Calculated properties

Within r²SCAN, Pt5Cu2Al in Pbam is found to have a hull distance of 22 meV atom⁻¹, a cohesive energy Ec of 5.41 eV/atom, a density of states at the Fermi energy of 0.55 per eV per atom, a γ_band of 10.32 mJ/(mol K²), a mass per unit volume of 16.59 g/cm^3 and a DFT+SOC formation energy of -0.414 eV/atom.

La6CoRu2 in P21/c was studied in r²SCAN, where its hull distance equals 78 meV atom⁻¹, its cohesive energy Ec equals 4.71 eV/atom, its density of states at the Fermi energy equals 0.79 per eV per atom, its γ_band equals 16.74 mJ/(mol K²) and its mass per unit volume equals 6.87 g/cm^3.

In experiments on CrAl7 (orthorhombic), the density is 3.027 g/cm³ (X-ray). Within r²SCAN, CrAl7 in Fm-3m is found to have a hull distance of 43 meV atom⁻¹, a cohesive energy Ec of 3.64 eV/atom, a density of states at the Fermi energy of 0.39 per eV per atom, a γ_band of 7.44 mJ/(mol K²) and a mass per unit volume of 3.21 g/cm^3.

Cu2AlSeS2 in Cc was studied in r²SCAN, where its hull distance equals 29 meV atom⁻¹, its cohesive energy Ec equals 3.99 eV/atom, its density of states at the Fermi energy equals 0.54 per eV per atom, its γ_band equals 7.56 mJ/(mol K²) and its mass per unit volume equals 4.31 g/cm^3.

Within r2SCAN+rVV10, LaY3Se4 in Pm-3m is found to have a hull distance of 42 meV atom⁻¹, a cohesive energy Ec of 5.57 eV/atom, a density of states at the Fermi energy of 0.54 per eV per atom, a γ_band of 10.16 mJ/(mol K²) and a mass per unit volume of 6.03 g/cm^3.

Within r²SCAN, Zr6RuRh in I4/mmm is found to have a hull distance of 38 meV atom⁻¹, a cohesive energy Ec of 6.10 eV/atom, a density of states at the Fermi energy of 0.81 per eV per atom, a γ_band of 15.28 mJ/(mol K²) and a mass per unit volume of 7.73 g/cm^3.

Within r²SCAN, HfRuSn in P-62m is found to have a hull distance of 35 meV atom⁻¹, a cohesive energy Ec of 5.86 eV/atom, a density of states at the Fermi energy of 0.30 per eV per atom, a γ_band of 2.13 mJ/(mol K²), a mass per unit volume of 11.98 g/cm^3 and a DFT+SOC formation energy of -0.554 eV/atom.

Sc2C in Cmcm was studied in r²SCAN, where its hull distance equals 90 meV atom⁻¹, its cohesive energy Ec equals 5.71 eV/atom, its density of states at the Fermi energy equals 0.50 per eV per atom, its γ_band equals 3.57 mJ/(mol K²) and its mass per unit volume equals 3.10 g/cm^3.

Within r²SCAN, NaCuZrTeSe2 in Cmcm is found to have a hull distance of 18 meV atom⁻¹, a cohesive energy Ec of 4.12 eV/atom, a density of states at the Fermi energy of 0.05 per eV per atom, a γ_band of 0.66 mJ/(mol K²), a mass per unit volume of 5.28 g/cm^3 and a DFT+SOC formation energy of -1.115 eV/atom.

Within r²SCAN, La2RhPtZn4 in Amm2 is found to have a hull distance of 27 meV atom⁻¹, a cohesive energy Ec of 3.79 eV/atom, a density of states at the Fermi energy of 0.45 per eV per atom, a γ_band of 8.56 mJ/(mol K²), a mass per unit volume of 8.72 g/cm^3 and a DFT+SOC formation energy of -0.674 eV/atom.

LaAg6Al6 in Immm was studied in r²SCAN, where its hull distance equals 11 meV atom⁻¹, its cohesive energy Ec equals 3.49 eV/atom, its density of states at the Fermi energy equals 0.29 per eV per atom, its γ_band equals 9.0 mJ/(mol K²) and its mass per unit volume equals 6.77 g/cm^3.

Ba7BiSe5 in Cmcm was studied in r2SCAN+rVV10, where its hull distance equals 27 meV atom⁻¹, its cohesive energy Ec equals 4.49 eV/atom, its density of states at the Fermi energy equals 0.13 per eV per atom, its γ_band equals 3.9 mJ/(mol K²), its mass per unit volume equals 5.15 g/cm^3 and its DFT+SOC formation energy equals -2.050 eV/atom.

In experiments on Ga (Cmce), the cohesive energy is 277 kJ/mol (atomisation enthalpy) and the Sommerfeld coefficient is 0.6 mJ/(mol K²). In experiments on Ga (complex, Cmce), the density is 5.91 g/cm³ (298 K). Within r²SCAN, Ga in Cmcm is found to have a hull distance of 81 meV atom⁻¹, a cohesive energy Ec of 2.76 eV/atom, a density of states at the Fermi energy of 0.31 per eV per atom, a γ_band of 0.73 mJ/(mol K²) and a mass per unit volume of 6.38 g/cm^3.

Ti4RhC2S in P-6m2 was studied in r²SCAN, where its hull distance equals 84 meV atom⁻¹, its cohesive energy Ec equals 6.38 eV/atom, its density of states at the Fermi energy equals 0.27 per eV per atom, its γ_band equals 5.12 mJ/(mol K²) and its mass per unit volume equals 5.79 g/cm^3.

Within r2SCAN+rVV10, BaIn3Bi in I4mm is found to have a hull distance of 98 meV atom⁻¹, a cohesive energy Ec of 2.97 eV/atom, a density of states at the Fermi energy of 0.37 per eV per atom, a γ_band of 4.35 mJ/(mol K²), a mass per unit volume of 7.09 g/cm^3 and a DFT+SOC formation energy of -0.426 eV/atom.

Within r²SCAN, CaScHfPt2 in I-4m2 is found to have a hull distance of 51 meV atom⁻¹, a cohesive energy Ec of 5.77 eV/atom, a density of states at the Fermi energy of 0.75 per eV per atom, a γ_band of 8.90 mJ/(mol K²), a mass per unit volume of 9.65 g/cm^3 and a DFT+SOC formation energy of -1.005 eV/atom.

UVP in Pnma was studied in r²SCAN, where its hull distance equals 73 meV atom⁻¹, its cohesive energy Ec equals 5.37 eV/atom, its density of states at the Fermi energy equals 0.86 per eV per atom, its γ_band equals 6.06 mJ/(mol K²), its mass per unit volume equals 11.09 g/cm^3 and its DFT+SOC formation energy equals -0.869 eV/atom.

Within r²SCAN, MnRh2Pt8 in C2/m is found to have a hull distance of 24 meV atom⁻¹, a cohesive energy Ec of 5.60 eV/atom, a density of states at the Fermi energy of 1.29 per eV per atom, a γ_band of 33.5 mJ/(mol K²), a mass per unit volume of 18.45 g/cm^3 and a DFT+SOC formation energy of -0.182 eV/atom.

Na4Ce3PaSe8 in R-3m was studied in r2SCAN+rVV10, where its hull distance equals 19 meV atom⁻¹, its cohesive energy Ec equals 4.70 eV/atom, its density of states at the Fermi energy equals 0.47 per eV per atom, its γ_band equals 17.8 mJ/(mol K²), its mass per unit volume equals 5.26 g/cm^3 and its DFT+SOC formation energy equals -1.824 eV/atom.

Within r2SCAN+U+rVV10, KCuPuBr6 in C2/c is found to have a hull distance of 63 meV atom⁻¹, a density of states at the Fermi energy of 0.57 per eV per atom, a γ_band of 12.15 mJ/(mol K²), a mass per unit volume of 4.64 g/cm^3 and a DFT+SOC formation energy of -1.431 eV/atom.

Within r²SCAN, Ir3PdGe4 in Pm is found to have a hull distance of 0.0 meV atom⁻¹, a cohesive energy Ec of 5.51 eV/atom, a density of states at the Fermi energy of 0.28 per eV per atom, a γ_band of 5.36 mJ/(mol K²), a mass per unit volume of 12.86 g/cm^3 and a DFT+SOC formation energy of -0.371 eV/atom.

Ta3Mn2 in P4/mmm was studied in r²SCAN, where its hull distance equals 24 meV atom⁻¹, its cohesive energy Ec equals 6.15 eV/atom, its density of states at the Fermi energy equals 0.34 per eV per atom, its γ_band equals 4.00 mJ/(mol K²), its mass per unit volume equals 14.5 g/cm^3 and its DFT+SOC formation energy equals -0.096 eV/atom.

Within r²SCAN, Y3ZnN in Pnma is found to have a hull distance of 0.0 meV atom⁻¹, a cohesive energy Ec of 4.70 eV/atom, a density of states at the Fermi energy of 0.10 per eV per atom, a γ_band of 1.20 mJ/(mol K²) and a mass per unit volume of 5.41 g/cm^3.

Li3Si9B36C in R3m was studied in r²SCAN, where its hull distance equals 24 meV atom⁻¹, its cohesive energy Ec equals 5.78 eV/atom, its density of states at the Fermi energy equals 0.27 per eV per atom, its γ_band equals 31.4 mJ/(mol K²) and its mass per unit volume equals 2.33 g/cm^3.